Calculated properties

compound & space group & case & functional & remark & result & experiment \\
\hline
FeTi$_{3}$Te$_{6}$ & #162 & - & r2SCAN meta-GGA & - & E$_{f}$ -0.68 eV per atom & - \\
TiGeTe2Se & Pnma & gap: HSE06, wavelength: 589, thickness: 500 & r2SCAN+D4 with independent particles and HSE06's gap, at long wavelengths & - & static refractive index in the independent-particle approximation 4.40; static birefringence Δn (IPA) 1.529 & - \\
Cu$_{2}$ZnSiS$_{4}$ & #31 & - & HSE06 hybrid DFT & - & calculated E$_{gap}$ 2.67 eV & band gap 2.97 eV (wurtz-stannite, 300 K, indirect) \\
GaAl$_{2}$PAs$_{2}$ & #156 & (11$\bar{2}$0) face, 4.0 Å thick film & HSE06@PBE & - & VBM depth below vacuum 6.02 eV & - \\
Na$_{2}$PtH$_{6}$ & #225 & - & HSE06 hybrid DFT & - & calculated minimum direct band gap 5.45 eV & - \\
RhGa$_{3}$ & #136 & - & r2SCAN meta-GGA & - & volume per atom 17.3 Å^3/atom & RhGa3 (Cmc21): volume 15.56 Å³/atom (diffraction) \\
CeFeSi & I41md & - & r2SCAN meta-GGA & - & maximum local magnetic moment 2.55 μB; volume magnetization μ$_{0M}$ 0.29 T; modulus of the electron spin polarization P(E$_{F}$) 58 % & - \\
Rb$_{2}$SiO$_{3}$ & #63 & - & r2SCAN meta-GGA & - & ε$_{∞}$ 2.48; frequency of the lowest-lying optic mode at the zone centre 70 1/cm; maximum zone-center phonon frequency with LO-TO splitting 1081 1/cm; mean polar phonon frequency 149 1/cm & - \\
orthorhombic SnS & #62 & - & r2SCAN meta-GGA & - & total magnetic moment per atom 0.00 μ_B/atom & - \\
VOs$_{8}$Al$_{5}$B$_{4}$ & #123 & - & r2SCAN meta-GGA & - & volume per atom 12.0 Å^3/atom & - \\
MnFeP$_{2}$ & #11 & - & r2SCAN meta-GGA & - & magnetic energy difference ΔE = E$_{other}$ − E$_{FM}$ (lowest-energy other order) -75 meV per magnetic atom & - \\
TiRuAs & Ima2 & - & r2SCAN+rVV10 & - & total magnetic moment per atom 0.10 μ_B/atom & - \\
CuIn & #191 & - & r2SCAN meta-GGA & - & calculated E$_{gap}$ 0.00 eV & - \\
HgVF$_{6}$ & #2 & - & r2SCAN+U & - & total magnetic moment per atom 0.00 μ_B/atom & - \\
D022 TiAl$_{3}$ & - & - & r2SCAN meta-GGA & - & ρ(300 K) 9.5 μΩ cm & TiAl3 (I4/mmm): resistivity 20 μΩ cm (film, approximate value) \\
BiSb(BO$_{3}$)$_{2}$ & #1 & - & r2SCAN meta-GGA & - & calculated E$_{gap}$ 3.96 eV & - \\
ScSbSTe2 & R3m & sheet, 3 layers & PBE+D3(BJ) & - & cleavage energy E$_{cl}$ 0.89 J m-2 & - \\
HfSiTe & #129 & - & r2SCAN meta-GGA & - & ΔE for the lowest-energy site swap of two unlike atoms 3.13 eV & - \\
TaNbC$_{2}$ & #166 & - & linear response in PBEsol & - & electron-phonon coupling strength 0.75 & - \\
LiRuO2F2 & I41md & - & r2SCAN meta-GGA & - & total magnetic moment per atom 0.00 μ_B/atom & - \\
MoCl$_{3}$ & #148 & - & r2SCAN+rVV10 & - & E$_{f}$ -1.27 eV per atom & MoCl3 (phase not stated): formation enthalpy -92.5 kcal/mol (298 K) \\
w-BN & - & strained +3.38% in shear between [1$\bar{1}$00] and [11$\bar{2}$0] & DFT (PBEsol) & - & calculated smallest direct gap 7.806 eV & BN (hexagonal (layered), P63/mmc): smallest direct gap 6.42 eV (film, 300 K, photocurrent excitation spectroscopy) \\
antifluorite Li2Te & Fm-3m & -1.2% uniaxial strain along [111] & DFT (PBEsol) & - & bulk modulus 28 GPa & - \\
Zr$_{2}$MoN & #194 & - & DFT (PBEsol) & - & E$_{f}$ -0.74 eV per atom & - \\
MnFeO$_{2}$(OH)$_{2}$ & #4 & - & r2SCAN+U & - & D$_{calc}$ 4.34 g/cm3 & - \\
CaNH & #62 & - & r2SCAN meta-GGA & - & volume per atom 11.4 Å^3/atom & - \\
MnCN$_{2}$ & #166 & - & r2SCAN meta-GGA & - & energy lowering from the most stable collinear to a spiral spin structure 0.0 meV per magnetic atom; spin-spiral rotation angle per unit length 0 ° per nm; spin-spiral turn angle between the closest neighbors that turn, measured from collinear alignment 0.00 °; proportion of the spin-twist energy penalty cancelled by competing interactions 40 % & - \\
tetragonal Sr$_{2}$NiWO$_{6}$ & - & - & DFT (PBEsol) & - & maximum atom-resolved spin moment 1.566 μB & ordered moment 1.9 μB (for Ni, give or take 0.2, at 1.5 K, by neutron diffraction, on a powder) \\
LiNiVF$_{7}$ & #5 & - & PBE+U & the magnetic order is undecided & total magnetic moment per atom 0.10 μ_B/atom & - \\
Ti$_{2}$Nb$_{2}$CN$_{3}$ & #139 & - & PET-MAD-S 1.6 (machine-learned potential) & - & G$_{Hill}$ 133.7 GPa; VRH-averaged elastic modulus E 343.2 GPa; maximum zone-centre vibrational frequency of the computational cell 604.3 1/cm; formation energy referenced to the P4/mmm phases of TiNbN$_{2}$ and TiNbC$_{2}$ -27.82 meV/atom; Poisson's ratio ν$_{H}$ in the Hill approximation 0.284; longitudinal sound speed in the polycrystalline material 8.121 km s⁻¹ & - \\
Ti2AgAl & I4/mmm & - & DFT (PBEsol) & - & volume per atom 16.0 Å^3/atom & - \\
CuFeBr$_{4}$ & #112 & - & r2SCAN+U+rVV10 & - & D$_{calc}$ 4.38 g/cm3 & - \\